In experiments on GeTe (Fm-3m), the volume is 27.27 Å³/atom (diffraction). DFT (PBEsol) predicts that alpha-germanium telluride (space group R3m, rhombohedral) has a volume of 26 Å³ per atom. DFT (PBEsol) predicts that cubic SrScO3 (space group Pm-3m, cubic) has a volume of 14 Å³ per atom. r2SCAN meta-GGA gives monoclinic BaAg2SnF8 (space group P2/m, monoclinic) a volume of 16 Å³ per atom. Experiment gives CdSbS2Br (C2/m) a volume of 24.56 Å³/atom (293 K, diffraction). r²SCAN+rVV10 gives monoclinic CdSbS2Br (space group C2/m, monoclinic) a volume of 25 Å³ per atom.